Formula	Symmetry	System	Method	Remark	Highest-frequency Γ mode without LO–TO splitting [1/cm]	measured
antiperovskite Mg3AsN	Pm-3m	-	r²SCAN	without LO-TO splitting	556	-
half-Heusler TiPtGe	F-43m	-	PBEsol	without LO-TO splitting	248	-
KLiTe	P4/nmm	-	PBEsol	without LO-TO splitting	336	-
Si2GeSn	Pmm2	+2.25% biaxial strain parallel to (001), zero out-of-plane strain	PET-OMAD-S (machine-learned potential)	without LO-TO splitting	418	-
palladinite (PdO)	-	under 15 GPa	r²SCAN	without LO-TO splitting	669	PdO (P42/mmc) at ambient pressure: highest zone-centre phonon = 651 cm⁻¹ (B1g, highest of Raman-active modes only, Raman scattering)
B1 TaC	-	biaxial ε_∥ = +1%, (001) plane	SevenNet-l3i5 (machine-learned potential)	without LO-TO splitting	512	-
NaNbS2	P6_3/mmc	-1.5% uniaxial strain parallel to [0001]	PBEsol	without LO-TO splitting	422	-
LiNbO3-type LiOsO3	-	-	PET-OMAD-S (machine-learned potential)	without LO-TO splitting	686	-
stannite Ag2ZnSnTe4	-	-	MACE-MPA-0 (machine-learned potential)	without LO-TO splitting	163	-
Mg2Si	Fm-3m	-	PBE	without LO-TO splitting	273	highest zone-centre phonon = 267 cm⁻¹ (at 300 K)
Nb2TaCN2	P3m1	-	PBEsol	without LO-TO splitting	684	-
Cu3Au-type HfRh3	-	-	PET-OMAD-S (machine-learned potential)	without LO-TO splitting	209	-
fluorite-type LuH2	-	+2.25% biaxial strain parallel to (001), zero out-of-plane strain	PET-MAD-S 1.6 (machine-learned potential)	without LO-TO splitting	1200	unstrained LuH2 (Fm-3m): highest zone-centre phonon = 1200 cm⁻¹ (powder, Raman spectroscopy)
InGaP2	P3m1	biaxial ε_∥ = -2.4%, (0001) plane	GFN1-xTB (tight binding)	without LO-TO splitting	354	unstrained InGaP2 (alloy, F-43m): highest zone-centre phonon = 372 cm⁻¹ (infrared transmission)
BaZn2(PO4)2	P2_1/c	-	r²SCAN	without LO-TO splitting	1125	-
MgSnF6	Fm-3m	-	r²SCAN	without LO-TO splitting	661	-
Sc8O11	P-1	-	r²SCAN	without LO-TO splitting	672	-
A15 V3Ir	-	-	PBEsol	without LO-TO splitting	334	-
Pt2CuAg	P4/mmm	-	r²SCAN	without LO-TO splitting	205	-
CdSnS2	R3m	-	PET-MAD-S 1.6 (machine-learned potential)	without LO-TO splitting	277	-
L12 YIn3	-	biaxial ε_∥ = -0.5%, (001) plane	PBEsol	without LO-TO splitting	169	-
SnZnO2	P4mm	-	PBE+D3(BJ)	without LO-TO splitting	586	-
Mg5Se4Te	I-4m2	-	LDA	without LO-TO splitting	333	-
NbWCo6	P-6m2	-	r²SCAN	without LO-TO splitting	312	-
GaBP2	P3m1	biaxial ε_∥ = +3.6%, (0001) plane	PBEsol	without LO-TO splitting	697	-
Mg5SSe2Te2	Imm2	-	PET-OMAD-S+D3(BJ) (machine-learned potential)	without LO-TO splitting	336	-
CaGeO3	R-3c	-	PBEsol	without LO-TO splitting	795	-
zinc-blende MgTe	-	-	PBEsol	without LO-TO splitting	238	MgTe (phase not stated): zone-centre TO phonon = 235 cm⁻¹ (300 K, Raman spectroscopy)
hexagonal VSi2	-	-	PET-OMAD-S (machine-learned potential)	without LO-TO splitting	423	-
MgS	P6_3mc	-	PBEsol	without LO-TO splitting	394	MgS (Fm-3m): highest zone-centre phonon = 240 cm⁻¹ (infrared spectroscopy)
rock-salt RbF	-	under 3 GPa	PBEsol	without LO-TO splitting	182	RbF (Fm-3m) at ambient pressure: highest zone-centre phonon = 156 cm⁻¹ (far-infrared reflection)
Ge2Sb2Se5	P-3m1	-	LDA	without LO-TO splitting	211	-